DFT results

- B2 YIr [Pm-3m]: DFT-r2SCAN E above hull 0.0 meV atom⁻¹, crystal binding energy relative to isolated atoms 6.48 eV atom⁻¹, total density of states (TDOS) at EF 0.25 per eV per atom, γ_bare 1.18 mJ/(mol K²), mass per unit volume 11.7 g cm⁻³, SOC-corrected formation energy -0.837 eV atom⁻¹; vs experiment: formation enthalpy = -132 kJ/mol (powder, direct synthesis calorimetry at 1473 K)
- rhombohedral neodymium zinc germanide (Nd2Zn15Ge2) [R-3m]: DFT-r2SCAN E above hull 74 meV atom⁻¹, total density of states (TDOS) at EF 0.23 per eV per atom, γ_bare 10.5 mJ/(mol K²), mass per unit volume 7.57 g cm⁻³
- C14 YbOs2: DFT-r2SCAN E above hull 0.0 meV atom⁻¹, crystal binding energy relative to isolated atoms 6.31 eV atom⁻¹, total density of states (TDOS) at EF 1.44 per eV per atom, γ_bare 10.20 mJ/(mol K²), mass per unit volume 17.56 g cm⁻³, SOC-corrected formation energy -0.289 eV atom⁻¹
- orthorhombic intermetallic MgCoIn [Pmmm]: DFT-r2SCAN E above hull 142 meV atom⁻¹, crystal binding energy relative to isolated atoms 2.89 eV atom⁻¹, total density of states (TDOS) at EF 0.13 per eV per atom, γ_bare 0.90 mJ/(mol K²), mass per unit volume 5.73 g cm⁻³
- trigonal barium bismuth indium oxide (Ba3Bi2InO9) [P-3m1]: DFT-r2SCAN E above hull 0.0 meV atom⁻¹, crystal binding energy relative to isolated atoms 4.67 eV atom⁻¹, total density of states (TDOS) at EF 0.06 per eV per atom, γ_bare 2.0 mJ/(mol K²), mass per unit volume 7.70 g cm⁻³, SOC-corrected formation energy -2.026 eV atom⁻¹
- orthorhombic intermetallic Ti3Ga5 [Cmcm]: DFT-r2SCAN E above hull 44 meV atom⁻¹, crystal binding energy relative to isolated atoms 3.99 eV atom⁻¹, total density of states (TDOS) at EF 0.45 per eV per atom, γ_bare 8.56 mJ/(mol K²), mass per unit volume 6.59 g cm⁻³
- Pd3CuIn2 [P4/mmm]: DFT-r2SCAN E above hull 50 meV atom⁻¹, crystal binding energy relative to isolated atoms 3.94 eV atom⁻¹, total density of states (TDOS) at EF 0.36 per eV per atom, γ_bare 5.04 mJ/(mol K²), mass per unit volume 10.6 g cm⁻³
- orthorhombic intermetallic Sr3AlSn2 [Pnma]: DFT-r2SCAN E above hull 51 meV atom⁻¹, crystal binding energy relative to isolated atoms 3.21 eV atom⁻¹, total density of states (TDOS) at EF 0.19 per eV per atom, γ_bare 2.70 mJ/(mol K²), mass per unit volume 4.23 g cm⁻³, SOC-corrected formation energy -0.632 eV atom⁻¹
- tetragonal intermetallic YSc5Mg4 [P4/mmm]: DFT-r2SCAN E above hull 34 meV atom⁻¹, crystal binding energy relative to isolated atoms 3.13 eV atom⁻¹, total density of states (TDOS) at EF 0.96 per eV per atom, γ_bare 22.7 mJ/(mol K²), mass per unit volume 2.78 g cm⁻³
- tetragonal intermetallic TiRu4Sn3 [I4/mmm]: DFT-r2SCAN E above hull 52 meV atom⁻¹, crystal binding energy relative to isolated atoms 5.29 eV atom⁻¹, total density of states (TDOS) at EF 0.13 per eV per atom, γ_bare 2.40 mJ/(mol K²), mass per unit volume 10.59 g cm⁻³, SOC-corrected formation energy -0.330 eV atom⁻¹
- CaScIn2 [P4/mmm]: DFT-r2SCAN E above hull 32 meV atom⁻¹, crystal binding energy relative to isolated atoms 3.27 eV atom⁻¹, total density of states (TDOS) at EF 0.49 per eV per atom, γ_bare 4.68 mJ/(mol K²), mass per unit volume 5.21 g cm⁻³
- tetragonal lanthanum rhodium antimonide (La2Rh2Sb) [P4/mbm]: DFT-r2SCAN E above hull 128 meV atom⁻¹, crystal binding energy relative to isolated atoms 5.18 eV atom⁻¹, total density of states (TDOS) at EF 0.65 per eV per atom, γ_bare 7.60 mJ/(mol K²), mass per unit volume 8.65 g cm⁻³, SOC-corrected formation energy -0.922 eV atom⁻¹
- monoclinic zirconium palladium silicide (Zr3Pd7Si4) [C2/m]: DFT-r2SCAN E above hull 45 meV atom⁻¹, crystal binding energy relative to isolated atoms 5.46 eV atom⁻¹, total density of states (TDOS) at EF 0.49 per eV per atom, γ_bare 16.1 mJ/(mol K²), mass per unit volume 8.52 g cm⁻³
- tetragonal intermetallic Pd6AuSn [P4/mmm]: DFT-r2SCAN E above hull 18 meV atom⁻¹, crystal binding energy relative to isolated atoms 4.19 eV atom⁻¹, total density of states (TDOS) at EF 0.69 per eV per atom, γ_bare 12.96 mJ/(mol K²), mass per unit volume 12.56 g cm⁻³, SOC-corrected formation energy -0.280 eV atom⁻¹
- rhombohedral scandium hafnium niobium nitride (Sc3Hf3NbN8) [R-3m]: DFT-r2SCAN E above hull 75 meV atom⁻¹, crystal binding energy relative to isolated atoms 6.95 eV atom⁻¹, total density of states (TDOS) at EF 0.16 per eV per atom, γ_bare 5.5 mJ/(mol K²), mass per unit volume 8.08 g cm⁻³, SOC-corrected formation energy -1.884 eV atom⁻¹
- Sr4Ir2Zn3 [C2/m]: DFT-r2SCAN E above hull 54 meV atom⁻¹, crystal binding energy relative to isolated atoms 3.16 eV atom⁻¹, total density of states (TDOS) at EF 0.52 per eV per atom, γ_bare 11.07 mJ/(mol K²), mass per unit volume 6.40 g cm⁻³, SOC-corrected formation energy -0.278 eV atom⁻¹